Computed values

r²SCAN gives ZrTaW2C4 (C2/m, no. 12) (at p = 3 GPa) a volume of 11.1 Å³/atom.
r²SCAN gives DyNi2Si2 (I4/mmm, no. 139) a volume of 14.7 Å³/atom.
r2SCAN+rVV10 gives Sr3CeTh2As6 (C2/m, no. 12) a volume of 29.0 Å³/atom.
LDA gives AgCuCdSiTe4 (I-4) a volume of 28.1 Å³/atom.
r²SCAN predicts that Ru2FeAl (Fm-3m) (-0.8% biaxial strain in the (110) plane) (remark: not the ground state) has a volume of 12.9 Å³/atom.
r²SCAN predicts that Li9Ca2AlNF13 (I4/mmm) has a volume of 9.3 Å³/atom.
r2SCAN+rVV10+SOC gives RuCoAg2Al6 (P3m1) (-3.6% biaxial strain in the (10-10) plane) a volume of 15.0 Å³/atom.
r2SCAN+rVV10 gives CsHS2O7 (P-1) a volume of 15.1 Å³/atom.
r²SCAN predicts that Ba5Ag2Ga (I4/mcm, no. 140) has a volume of 40.5 Å³/atom.
PBEsol predicts that D1a MoNi4 has a volume of 11.2 Å³/atom. Measurements on it find a volume of 11.66 Å³/atom (diffraction).
r²SCAN gives CdTe a volume of 35.3 Å³/atom. In experiments on it, the volume is 34.01 Å³/atom (diffraction).
r2SCAN+rVV10 predicts that HgSn2Br4 (Cc) has a volume of 34.2 Å³/atom.
vdW-DF3-opt2 predicts that NaIO3 (R3m, no. 160) has a volume of 17.2 Å³/atom. In experiments on NaIO3 (Pna21), the volume is 14.94 Å³/atom (diffraction).
SCAN gives TaW2MoP4 (Pmm2) a volume of 14.5 Å³/atom.
r2SCAN0 predicts that Rb4Ge(P2S6)2 (C2/c, no. 15) has a volume of 28.4 Å³/atom. In the lab, Rb4Ge(P2S6)2 (C2/c) shows a volume of 27.35 Å³/atom (293 K, diffraction).
r²SCAN gives CaIrPb2 (Cmcm, no. 63) ((001) plane strained biaxially by -1%) a volume of 24.1 Å³/atom.